Computed values

Task: estimate the PBEsol+DMFT result for VOCl2 in C2/m (on the lattice of NbOCl2).
Answer: γ 32.064 mJ/(mol K²)

Q: What does PET-OMat, harmonic, at constant volume, on a structure that the potential relaxed and DFT didn't give for Ti$_2$CuSn in #139?
A: The lattice specific heat C$_v$ at 298 K (harmonic phonons, ML potential) is 94.4 J/(mol K).

Q: What does PBEsol+DMFT give for L21 TaNi$_2$Ga?
A: The γ is 5.152 mJ/(mol K²).

Task: estimate the r2SCAN meta-GGA result for Mg$_4$RhPt$_3$ in #123.
Answer: energy above the convex hull 24 meV atom⁻¹, atomisation energy per atom 4.47 eV atom⁻¹, D(E$_F$) 0.28 per eV per atom, Sommerfeld constant without mass enhancement 5.36 mJ/(mol K²), crystal density 10.73 g/cm3 and SOC-corrected formation energy -0.772 eV atom⁻¹

Task: estimate the r2SCAN, harmonic result for TaNb$_2$C$_3$ in #194.
Answer: first phonon band gap edge ratio from r2SCAN (upper/lower, 1 when there is no gap) 2.12, DFT-r2SCAN zero point energy 71.0 meV atom⁻¹ and S$_{vib}$(298 K, r2SCAN) 112.8 J/(mol K)

Q: What does r2SCAN meta-GGA give for AuScS2 in R-3m?
A: The vibrational contribution to the entropy at 50 K is 24.4 J/(mol K), the vibrational contribution to the entropy at 100 K is 53.2 J/(mol K), the vibrational contribution to the entropy at 200 K is 100.8 J/(mol K), the vibrational contribution to the entropy at 298 K is 134.8 J/(mol K), the vibrational contribution to the entropy at 600 K is 200.8 J/(mol K) and the vibrational contribution to the entropy at 1000 K is 251.2 J/(mol K).

Q: What does r2SCAN+DMFT at 600 K with a fixed double counting give for filled skutterudite NaFe$_4$Sb$_{12}$ (double counting: fixed, bands: r2scan, kelvin: 600)?
A: The minimum of the magnetic-ion character at the VBM and at the CBM (DMFT, 0 if gapless or if the gap is set by a wide band) is 0.00 % and the electronic heat capacity coefficient by DMFT is 117 mJ/(mol K²).
Experiment gives NaFe4Sb12 (Im-3) a Sommerfeld coefficient of 145 mJ/(mol K²) (below 14 K, from the heat capacity, on a polycrystal).

Task: estimate the PBEsol+DMFT result for NiAlP in #216.
Answer: γ 1.314 mJ/(mol K²)

Task: estimate the r2SCAN meta-GGA result for KCoOsP$_2$ in #119.
Answer: energy above the convex hull 0.0 meV atom⁻¹, atomisation energy per atom 4.66 eV atom⁻¹, D(E$_F$) 0.33 per eV per atom, Sommerfeld constant without mass enhancement 3.90 mJ/(mol K²), crystal density 6.06 g/cm3 and SOC-corrected formation energy -0.561 eV atom⁻¹

Q: What does r2SCAN meta-GGA give for HfPd$_9$Al$_2$ in #123?
A: The energy above the convex hull is 23 meV atom⁻¹, the atomisation energy per atom is 4.92 eV atom⁻¹, the D(E$_F$) is 0.54 per eV per atom, the Sommerfeld constant without mass enhancement is 15.1 mJ/(mol K²), the crystal density is 11.01 g/cm3 and the SOC-corrected formation energy is -0.709 eV atom⁻¹.

Task: estimate the PBEsol+DMFT result for titanium disilicide (TiSi2) in #65.
Answer: γ 2.253 mJ/(mol K²)
Measurements on TiSi2 (Fddd) find a Sommerfeld coefficient of 3.36 mJ/(mol K²) (from 1.6 to 22 K, from the heat capacity, on a single crystal).

Q: What does r2SCAN+rVV10 give for SrP in #189?
A: The vibrational contribution to the entropy at 50 K is 6.4 J/(mol K), the vibrational contribution to the entropy at 100 K is 22.0 J/(mol K), the vibrational contribution to the entropy at 200 K is 48.2 J/(mol K), the vibrational contribution to the entropy at 298 K is 66.2 J/(mol K), the vibrational contribution to the entropy at 600 K is 99.8 J/(mol K) and the vibrational contribution to the entropy at 1000 K is 125.0 J/(mol K).

Task: estimate the r2SCAN meta-GGA result for Mg$_3$AuBi in #11.
Answer: energy above the convex hull 94 meV atom⁻¹, atomisation energy per atom 2.51 eV atom⁻¹, D(E$_F$) 0.31 per eV per atom, Sommerfeld constant without mass enhancement 3.65 mJ/(mol K²), crystal density 6.81 g/cm3 and SOC-corrected formation energy -0.344 eV atom⁻¹

Task: estimate the PBEsol+DMFT result for the (100) surface of WCoPt2 in I4/mmm (7.5 Å film).
Answer: γ 30.492 mJ/(mol K²)

Q: What does r2SCAN+U give for cubic SrMn$_7$O$_{12}$?
A: The vibrational contribution to the entropy at 50 K is 16 J/(mol K), the vibrational contribution to the entropy at 100 K is 74 J/(mol K), the vibrational contribution to the entropy at 200 K is 228 J/(mol K), the vibrational contribution to the entropy at 298 K is 370 J/(mol K), the vibrational contribution to the entropy at 600 K is 676 J/(mol K) and the vibrational contribution to the entropy at 1000 K is 920 J/(mol K).

Q: What does PBEsol+DMFT give for MnB in Cmcm (+3% biaxial strain in the (001) plane)?
A: The γ is 18.550 mJ/(mol K²).
In the lab, unstrained MnB (Pnma) shows a Sommerfeld coefficient of 5.48 mJ/(mol K²).

Task: estimate the r2SCAN meta-GGA result for CuGeON in #26.
Answer: heat capacity at 50 K and constant volume 14.8 J/(mol K), heat capacity at 100 K and constant volume 34.8 J/(mol K), heat capacity at 200 K and constant volume 58.4 J/(mol K), heat capacity at 298 K and constant volume 72.4 J/(mol K), heat capacity at 600 K and constant volume 90.4 J/(mol K) and heat capacity at 1000 K and constant volume 96.0 J/(mol K)

Q: What does r2SCAN meta-GGA give for calcium tungstate (CaWO4) in #13?
A: The heat capacity at 50 K and constant volume is 19.2 J/(mol K), the heat capacity at 100 K and constant volume is 49.2 J/(mol K), the heat capacity at 200 K and constant volume is 89.4 J/(mol K), the heat capacity at 298 K and constant volume is 111.6 J/(mol K), the heat capacity at 600 K and constant volume is 136.8 J/(mol K) and the heat capacity at 1000 K and constant volume is 144.6 J/(mol K).
Experiment gives CaWO4 (I41/a) a heat capacity of 114.14 J/(mol K) (single crystal, 298 K).

Q: What does PBEsol+DMFT give for Na$_2$NiZnO$_4$ in #10 ([100] axis strained uniaxially by -2.4%)?
A: The γ is 17.424 mJ/(mol K²).

Task: estimate the r2SCAN meta-GGA result for Ba2Ge2Si in C2/m.
Answer: energy above the convex hull 66 meV atom⁻¹, atomisation energy per atom 3.85 eV atom⁻¹, D(E$_F$) 0.33 per eV per atom, Sommerfeld constant without mass enhancement 3.90 mJ/(mol K²) and crystal density 4.96 g/cm3

Q: What does r2SCAN+rVV10 give for In$_2$Se$_5$ in #87?
A: The vibrational contribution to the entropy at 50 K is 49.0 J/(mol K), the vibrational contribution to the entropy at 100 K is 119.7 J/(mol K), the vibrational contribution to the entropy at 200 K is 221.2 J/(mol K), the vibrational contribution to the entropy at 298 K is 287.0 J/(mol K), the vibrational contribution to the entropy at 600 K is 406.7 J/(mol K) and the vibrational contribution to the entropy at 1000 K is 494.9 J/(mol K).

Task: estimate the r2SCAN meta-GGA result for ScHfZrAl in Pmmm.
Answer: energy above the convex hull 63 meV atom⁻¹, atomisation energy per atom 5.15 eV atom⁻¹, D(E$_F$) 0.89 per eV per atom, Sommerfeld constant without mass enhancement 8.40 mJ/(mol K²), crystal density 6.86 g/cm3 and SOC-corrected formation energy -0.237 eV atom⁻¹

Q: What does r2SCAN+rVV10 give for NH$_4$In(C$_2$O$_4$)$_2$·2H$_2$O in #180?
A: The heat capacity at 50 K and constant volume is 62 J/(mol K), the heat capacity at 100 K and constant volume is 142 J/(mol K), the heat capacity at 200 K and constant volume is 242 J/(mol K), the heat capacity at 298 K and constant volume is 305 J/(mol K), the heat capacity at 600 K and constant volume is 415 J/(mol K) and the heat capacity at 1000 K and constant volume is 487 J/(mol K).

Task: estimate the DFT (PBEsol) result for iron (Fe) in #225 (at p = 5 GPa) (remark: doubtful).
Answer: mean coefficient of linear thermal expansion at T = 300 K 7.990 ppm/K, average Grüneisen parameter at 300 K 2.039, C$_p$(300 K) 23.96 J/(mol K) and entropy at 298.15 K 25.24 J/(mol K)
Experimentally, Fe (Fe I, Im-3m) at ambient pressure has a Grüneisen parameter of 1.68. Experimentally, Fe (Im-3m) at ambient pressure has a standard entropy of 27.15 J/(mol K) (298 K, heat capacity). Experimentally, Fe (bcc (alpha), Im-3m) at ambient pressure has a linear thermal expansion coefficient of 11.7 10⁻⁶/K (298 K). Experimentally, Fe (α, bcc, Im-3m) at ambient pressure has a heat capacity of 25 J/(mol K) (298 K).